Simulation summary

the junction between InAs$_{1-x}$Sb$_x$ (x = 0.75) and In$_x$Al$_{1-x}$Sb (x = 0.8125), coherently strained to (001)-oriented In$_{0.8125}$Al$_{0.1875}$Sb was studied in HSE06 with spin–orbit coupling (remark: a layer has next to no gap), where its conduction band discontinuity ΔE$_c$ (positive if higher in In$_{0.8125}$Al$_{0.1875}$Sb) equals 0.511 eV, its valence band discontinuity ΔE$_v$ (positive if higher in InAs$_{0.25}$Sb$_{0.75}$) equals 0.014 eV, its calculated bandgap of InAs$_{0.25}$Sb$_{0.75}$ equals -0.101 eV and its calculated bandgap of In$_{0.8125}$Al$_{0.1875}$Sb equals 0.423 eV.
Within r²SCAN+U, tetragonal SrCuO$_2$ is found to have a magnetization M of 0.00 Bohr magnetons per atom.
Within r2SCAN meta-GGA, Li7Ba2 (space group R-3m) is found to have an optical absorption per unit volume of a small spherical particle in water between 400 and 700 nm of 85 μm²/μm³ and an optical absorption per unit volume of a small spherical particle in water between 700 and 1350 nm of 4.8 μm²/μm³.
In the lab, Ca3V2O8 (R3c) shows an optical gap of 3.55 eV (powder, UV-vis diffuse reflectance onset). monoclinic Ca$_3$V$_2$O$_8$ (space group C2/m, monoclinic) was studied in HSE06 hybrid DFT, where its calculated band gap equals 5.09 eV.
monoclinic Ag$_3$Zn$_7$Al$_2$ (space group P2/m, monoclinic) was studied in r2SCAN meta-GGA, where its Bader volume averaged over Ag sites equals 19.1 Å3, its Bader volume averaged over Zn sites equals 15.0 Å3 and its Bader volume averaged over Al sites equals 14.4 Å3.
Within r2SCAN meta-GGA, orthorhombic RhIr$_2$Al$_8$ (space group Immm, orthorhombic) is found to have a plasma frequency ω$_p$ of 3.62 eV, an RMS Fermi velocity of 5.90 ×10⁵ m/s, a ρλ of 24.1 ×10⁻¹⁶ Ω m², an ω$_p$,min of 2.99 eV, a plasma frequency along the direction where it is highest of 4.50 eV and a product of resistivity and electron mean free path along the most favourable axis of 17.2 ×10⁻¹⁶ Ω m².
RbK2VF5 (space group Immm) was studied in r²SCAN+U, where its energy above the convex hull equals 6 meV per atom and its crystal density equals 3.31 g/cm³.
Within revPBE, Ba2TiGe2O8 (space group Cmm2) (remark: of the electrons alone, at long wavelengths) is found to have a refractive index n of 1.84 and a linear birefringence of 0.0480.
Y2Zn3Al (space group Fmmm) was studied in r2SCAN meta-GGA, where its width of the energy range where the principal components of Re ε differ in sign equals 0.00 eV and its average interband dielectric loss factor ε″ over the 800–2500 nm band equals 25.
trigonal CsNp(PO$_4$)$_2$ (space group P$\bar{3}$, trigonal) was studied in r2SCAN meta-GGA, where its mean on-site interatomic force constant (IFC) for Cs equals 22 N/m, its mean on-site interatomic force constant (IFC) for Np equals 500 N/m, its mean on-site interatomic force constant (IFC) for P equals 934 N/m and its mean on-site interatomic force constant (IFC) for O equals 306 N/m.
Within r²SCAN+rVV10, monoclinic BaBiBSe$_4$ (space group P2$_1$/m, monoclinic) is found to have a volume of 25.9 Å³/atom.
Within HSE06 hybrid DFT, a Te dopant on a Sc site in 3R-ScCuO$_2$ (1 of 7 replaced) is found to have a calculated E$_{gap}$ (HOMO-LUMO) of 1.468 eV, a net μ$_{spin}$ per cell of 1 μB and a largest on-site spin moment of 0.233 μB.